Computed values

formula  space group  case  observed  functional  remark  result
C14H6CaCuN2O8  P21/c  -  -  r2SCAN+rVV10  -  energy separation between the spin-up and spin-down valence band maxima 0.57 eV; conduction band edge splitting ΔEc between spin channels 0.29 eV
Rh4Sc5Y  P4/mmm, no. 123  -  -  DFT (r2SCAN)  -  resistivity × MFP, worst axis 17.7 ×10⁻¹⁶ Ω m²
Al5Au13  C2/m, no. 12  -  -  DFT (r2SCAN)  -  density of states at the Fermi energy including spin-orbit interaction 0.27 per eV per atom
C2ClNO  P-1, no. 2  at 1 gigapascals  -  PBEsol+D3(BJ)  doubtful  harmonic average of the effective mass of holes over crystal directions 3.352 m_0
Pd2AuZn3  P4/mmm  -  -  DFT (r2SCAN)  -  wavelength of the dip in reflectivity 390 nm; R at the reflectance dip 36 %
amorphous SiO2/HfO2 with a mixed-oxide dipole layer (75% Mg, 25% Al)  -  -  -  DFT (r2SCAN)  a learned potential made the glass  threshold voltage shift ΔVth -0.286 V; thickness increase 1.61 Å; energy per cation with respect to the bulk crystalline oxide 0.120 eV
Ti2MnIr2AgGa2  P-4m2  -  -  DFT (r2SCAN)  -  ηQ(Ag) 0.00; Vzz at the Ga nucleus 1.72 ×10²¹ V/m²; ηQ(Ga) 0.41; Ga quadrupolar coupling magnitude 7.10 MHz; highest ν_NQR(Ga) 3.65 MHz
C14H11DyN2O11  P-1, no. 2  -  -  r2SCAN+rVV10  -  hole effective mass at 12° from the normal to the ac plane 27 m_0; valence-band hole effective mass at an angle of 13° to the reciprocal axis a* 42 m_0
GeSc2Te4  R-3m, no. 166  -  -  rVV10  -  wavenumber of the lowest-lying optical phonon at the Brillouin zone centre (negative if imaginary) 41.36 cm-1
NiGe (101) [Pnma]/NiTe2 (0001) [P-3m1] interface  -  -  -  r2SCAN+rVV10  -  separation work 1.53 J m⁻²; minimum interfacial distance 2.51 Å; CPD 0.04 eV
L12 MnNi3  Pm-3m  -1% uniaxial strain along [110]  -  MEAM (force field)  -  wavenumber of the lowest-lying optical phonon at the Brillouin zone centre (negative if imaginary) 212.0 cm-1
Rb3NiO2  P42/mnm  -  -  DFT-PBEsol  -  average DOS within approximately ±0.4 eV of the Fermi level 0.469 states/eV per atom; electron spin polarization in an energy window around EF -98.03 %; maximum local spin moment 0.752 μB
Sc16Co24Ir7Pd  C2/m  -  -  DFT (r2SCAN)  -  K0 155 GPa
W3HfC2N2  C2/m, no. 12  -  -  PET-OMat-S (machine-learned potential)  without LO-TO splitting  ω_max(Γ) 698 cm-1
InZnPdRh  Pmmm, no. 47  -  -  DFT (r2SCAN)  -  shear modulus μ 64.8 GPa; Young's modulus 172 GPa; Poisson's ratio (μ) 0.33; ρ 10.6 g/cm^3; bulk modulus B 164 GPa; elastic anisotropy (universal index) 1.1
Ga2Pt3Mg2  R-3m, no. 166  -  -  DFT (r2SCAN)  -  abs. cross section per particle volume (small sphere in water, 400–700 nm) 21 μm²/μm³; abs. cross section per particle volume (small sphere in water, 700–1350 nm) 4.2 μm²/μm³
Zn6TiMg5  Cmmm, no. 65  -  -  DFT (r2SCAN)  -  abs. cross section per particle volume (small sphere in water, 400–700 nm) 10 μm²/μm³; abs. cross section per particle volume (small sphere in water, 700–1350 nm) 3.5 μm²/μm³
AlCu2BSe4  I-4, no. 82  -  -  DFT (r2SCAN)  -  V/N 19 A^3/atom
MgO  -  Li_Mg-Li_Mg complex  -  PBE0  -  association energy ((Li_Mg-Li_Mg)^{0} from Li_Mg^{0} + Li_Mg^{0}, > 0 is attractive) 0.40 eV; association energy ((Li_Mg-Li_Mg)^{-} from Li_Mg^{-} + Li_Mg^{0}, > 0 is attractive) 0.18 eV; association energy ((Li_Mg-Li_Mg)^{2-} from Li_Mg^{-} + Li_Mg^{-}, > 0 is attractive) -0.48 eV
MoO3  Pc, no. 7  electrons  -  HSE06 + spin-orbit coupling  -  300 K Seebeck coefficient when doped to 1e+18 carriers per cubic centimeter -632 uV/K; 300 K Seebeck coefficient when doped to 1e+19 carriers per cubic centimeter -435 uV/K; 300 K Seebeck coefficient when doped to 1e+20 carriers per cubic centimeter -244 uV/K; 300 K Seebeck coefficient when doped to 1e+21 carriers per cubic centimeter -87 uV/K
GaSb  -  -  formation enthalpy -41.9 kJ/mol  r2SCAN+rVV10  -  E_form -0.2 eV per atom
La2GeBr2  P-3m1, no. 164  Br_i^{0}, 35-atom simulation cell, with respect to the elemental phases  -  rVV10  -  energy of formation -0.9 eV
Ti5Si4 (001) [P41212]/Au (100) [Fm-3m] interface  -  -  -  r2SCAN+rVV10  -  separation work 3.15 J m⁻²; minimum interfacial distance 2.40 Å; CPD -0.778 eV
Al12SrO19(10-10) slab  P63/mmc, no. 194  terminated by Sr (out of SrAl6O2) over O, a half layer of O, Al6O2 (out of SrAl6O2) and 2 O  -  DFT (r2SCAN)  -  theoretical Eg(surface) 3.64 eV